DFT results

At the HSEsol level, cubic LuOBr (No. 198) shows a formation energy of -2.93 eV per atom. According to DFT-LDA, trigonal ScGe<sub>2</sub>SbSe<sub>5</sub> (No. 156) has a lowest optical phonon at the zone centre (negative if imaginary) of 35.20 cm⁻¹. At the r2SCAN meta-GGA level, monoclinic NaNbMo<sub>2</sub>Se<sub>3</sub> (No. 11) shows a magnetic moment of 0.04 μB per atom. According to DFT (PBEsol), trigonal TiNbGe (No. 156) (remark: without LO-TO splitting) has a highest zone-center phonon of 273 cm⁻¹. According to r²SCAN+rVV10, Cs2Re2S5 (R-3c) has a density of 5.14 g/cm³, an energy above competing phases of 16 meV/atom and a cohesive energy of 4.61 eV/atom. At the r²SCAN, from the Fermi surface level, orthorhombic NbRh<sub>2</sub>B<sub>2</sub> (No. 44) shows a mean plasma frequency of 3.44 eV. According to r²SCAN+U, triclinic NbReO<sub>6</sub> (No. 1) has a density of 5.65 g/cm³. According to DFT (PBE), trigonal LaCuZnP<sub>2</sub> (No. 156) has a magnetic moment of 0.00 μB per atom. According to PBE0@PBE, BN (P-6m2) (+3% biaxial strain in the (0001) plane, other dimensions held) has a theoretical band gap of 6.19 eV. When unstrained BN (P-6m2) is measured, the optical gap is 6.04 eV (deep-UV cryogenic micro-photoluminescence of the exciton). At the DFT (PBE) level, rhombohedral LaAu<sub>3</sub>Br<sub>6</sub> (No. 148) shows a theoretical least direct gap of 2.83 eV. According to PET-OMAD-S (machine-learned potential), LiPF6 (R-3) has a shear modulus (Hill average) of 16.93 GPa, a Young's modulus (Hill average) of 38.59 GPa, an elastic constant C11 of 34.52 GPa, an elastic constant C12 of -1.02 GPa, an elastic constant C13 of 13.01 GPa and an elastic constant C33 of 54.37 GPa. According to rev-vdW-DF2, W (Im-3m) has a volume of 15.9 Å³ per atom. In experiments on W (Im-3m), the volume is 15.85 Å³/atom (diffraction). At the r2SCAN meta-GGA level, cubic Ba<sub>2</sub>Pd (No. 205) shows a density of 5.11 g/cm³, an energy above competing phases of 38 meV/atom, a cohesive energy of 3.14 eV/atom and a states at Fermi level of 0.33 per eV per atom. At the r2SCAN meta-GGA level, Ag (Fm-3m) (-1% biaxial strain in the (001) plane) shows a volume of 17.2 Å³ per atom. Experiment gives unstrained Ag (Fm-3m) a volume of 17.06 Å³/atom (diffraction). According to DFT (PBEsol), PdTe2 (P-3m1) (+2.4% biaxial strain in the (0001) plane, other dimensions held) has a lowest optical phonon at the zone centre (negative if imaginary) of 74.50 cm⁻¹, a resistivity from phonons at 300 K (in the basal plane) of 20.24 μΩ cm, a resistivity from phonons at 300 K (along c) of 25.40 μΩ cm, an electron-phonon coupling constant λ of 0.510 and an electrons' mean free path at 300 K of 7.138 nm. When unstrained PdTe2 (CdI2 type, P-3m1) is measured, the resistivity is 60 μΩ cm (ceramic, 300 K, electrical resistivity). When unstrained PdTe2 (P-3m1) is measured, the electron–phonon coupling constant is 0.572 (by McMillan's formula, McMillan equation). When unstrained PdTe2 (hexagonal layered P-3m1) is measured, the resistivity is 24 μΩ cm (single crystal, in the basal plane, 300 K, four-probe electrical resistivity). According to r2SCAN meta-GGA, tetragonal RbBF<sub>4</sub> (No. 141) has an energy above competing phases of -295 meV/atom. According to DFT (PBE), tetragonal MgZnO<sub>2</sub> (No. 123) (+1.2% (001) biaxial strain) has a theoretical band gap of 1.53 eV. Experimentally, MgZnO2 (alloy, P63mc) has a band gap of 4.5 eV (film). According to HSE06 hybrid DFT, tetragonal NaB<sub>5</sub>C (No. 99) has a theoretical least direct gap of 2.11 eV. According to HSE06 hybrid DFT, tetragonal K<sub>4</sub>CdZnS<sub>4</sub> (No. 82) has a theoretical band gap of 3.21 eV. According to r2SCAN meta-GGA, NbZr2CN2 (P3m1) has a volume of 11.9 Å³ per atom. According to DFT (PBE), the (001) rock salt CdS surface (No. 225) (13.6-Å-thick slab) (remark: doubtful: it includes the strain energy of another functional's geometry) has a surface energy of 0.23 J/m². At the DFT (PBEsol) level, cubic CaDyS<sub>2</sub> (No. 227) (wavelength: 555, thickness: 200) shows a redness a* of 44, a yellowness b* of 3, a chroma C* of 44, a share of sunlight that a flat surface absorbs of 47 %, a transmittance of daylight through a film 200 nm thick of 13 % and a width of the hyperbolic range of photon energy of 0.00 eV. According to r²SCAN+rVV10, orthorhombic CsCuO (No. 63) has a change of the mean refractive index with pressure of 46.56 10⁻³ per GPa, a largest stress-optic coefficient of 79.4 per TPa, a largest acousto-optic figure of merit for longitudinal sound of 396.48 10⁻¹⁵ s³/kg and a largest Brillouin figure n⁷p²/ρv of 1587.2 10⁻⁹ m² s/kg. At the r2SCAN meta-GGA level, Cr(OH)2 (P1) shows a formation energy of -1.34 eV per atom. According to GW (G₀W₀@PBEsol), antifluorite Li2Se (Fm-3m) (at 4 GPa) has a theoretical smallest direct gap of 5.400 eV. At the DFT (PBEsol) level, rock-salt SrO (Fm-3m) (+1% biaxial strain in the (111) plane) (remark: without LO-TO splitting) shows a highest zone-center phonon of 198 cm⁻¹. In the lab, unstrained SrO (Fm-3m) shows a highest zone-centre phonon of 227 cm⁻¹ (infrared dielectric response). At the r²SCAN+U level, monoclinic MnAl<sub>2</sub>O<sub>5</sub> (No. 15) (remark: the magnetic order is undecided) shows a magnetic moment of 0.38 μB per atom. At the r2SCAN meta-GGA level, monoclinic V<sub>3</sub>BrCl<sub>5</sub> (No. 8) shows a volume of 21.2 Å³ per atom. At the a learned potential, quasi-harmonic to first order, on a structure that the potential relaxed and DFT didn't level, Sc3P (Pnma) shows a thermal expansion along c at 300 K by a learned potential of 7.7 10⁻⁶/K. According to r2SCAN meta-GGA, NaTaP2 (R-3m) has a volume of 19.2 Å³ per atom. According to r²SCAN+U, Li5V4O9 (P1) has a density of 4.10 g/cm³ and an energy above competing phases of 25 meV/atom. According to PBE0@PBE, orthorhombic Ga<sub>2</sub>AlPAs<sub>2</sub> (No. 44) has a theoretical smallest direct gap of 2.433 eV.